Calculated properties

[r2SCAN+rVV10] Na3Se4 (P1): atomic volume = 25.3 Å^3/atom
[DFT-r2SCAN] Ca2Zn4GaSi3 (P-4m2): atomic volume = 18.0 Å^3/atom
[HSEsol] LiBa4Ga5Se12 (P-421c): atomic volume = 27.1 Å^3/atom [experimental value: volume 27.35 Å³/atom (93 K, diffraction)]
[r2SCAN+rVV10] Na5NpSe6 (C2/m): atomic volume = 25.1 Å^3/atom
[DFT-r2SCAN] Au9ZnIn2 (P-1): atomic volume = 19.0 Å^3/atom
[r2SCAN+rVV10] Nb4CuAgAl6 (C2/m): atomic volume = 15.9 Å^3/atom
[DFT-r2SCAN] Ag3AuS2 (I4132): atomic volume = 19.5 Å^3/atom [experimental value: Ag3AuS2 (P4132): volume 19.13 Å³/atom (diffraction)]
[DFT-r2SCAN] Pt2In2Ga (Immm): atomic volume = 18.7 Å^3/atom
[SevenNet-0 (machine-learned potential)] Si3C2 (I-4m2) (remark: doubtful: it relaxed to a cell whose proportions differ from the given one's by over 8%): atomic volume = 11.7 Å^3/atom
[HSE03] Ba2Ag4InSn3 (P-4m2): atomic volume = 27.1 Å^3/atom
[DFT-HSE06] AlTaO4 (Pbcn): atomic volume = 10.0 Å^3/atom [experimental value: volume 10.06 Å³/atom (diffraction)]
[rev-vdW-DF2] wurtzite InAs (P63mc), -0.8% axial strain in the [0001] direction: atomic volume = 29.5 Å^3/atom [experimental value: unstrained InAs (F-43m): volume 27.79 Å³/atom (diffraction)]
[r2SCAN+U] Ag2MgMnCl6 (R3): atomic volume = 22.1 Å^3/atom
[MACE-MPA-0 (machine-learned potential)] CaGaNO (Pca21): atomic volume = 14.4 Å^3/atom
[DFT-HSE06] YRhPb (P4/nmm): atomic volume = 23.0 Å^3/atom
[DFT-r2SCAN] LiCe2CuO2Se2 (P-4m2): atomic volume = 18.0 Å^3/atom
[SCAN+rVV10] ZrTi2Pd3Si3 (P3m1): atomic volume = 17.1 Å^3/atom
[r2SCAN+rVV10] Zr3BiTe (P21/m): atomic volume = 24.6 Å^3/atom
[DFT-r2SCAN] Mg6ZnGa5 (Cmmm): atomic volume = 18.2 Å^3/atom
[DFT-PBEsol] BaSc4Ir3Zn (P4/nmm): atomic volume = 20.3 Å^3/atom
[r2SCAN+rVV10] TiP2O6S (Fdd2): atomic volume = 14.3 Å^3/atom
[rev-vdW-DF2] NbSeS (P-3m1), 4/4 superlattice: atomic volume = 20.3 Å^3/atom
[rev-vdW-DF2] Bi2TeS2 (Pnma): atomic volume = 29.6 Å^3/atom
[DFT-PBEsol] Pd2Mg3 (P-3m1): atomic volume = 18.5 Å^3/atom
[DFT-PBEsol] NaCdF3 (R3c): atomic volume = 14.4 Å^3/atom
[r2SCAN+rVV10] Rb2Hg2SnTe4 (C2/m): atomic volume = 35.5 Å^3/atom
[DFT-r2SCAN] Hf4PbC3 (P63/mmc): atomic volume = 15.2 Å^3/atom
[r2SCAN+rVV10] Bi2GeTe4 (R-3m): atomic volume = 32.5 Å^3/atom [experimental value: volume 29.61 Å³/atom (diffraction)]
[DFT-r2SCAN] Ca2Cu2Te3 (C2/m): atomic volume = 26.7 Å^3/atom
[DFT-r2SCAN] RbNa2LiF4 (Cmcm): atomic volume = 13.8 Å^3/atom
[DFT-r2SCAN] LaSc2Ni9 (R-3m): atomic volume = 13.6 Å^3/atom
[DFT-r2SCAN] CsAg(NO3)F (P-6m2): atomic volume = 17.7 Å^3/atom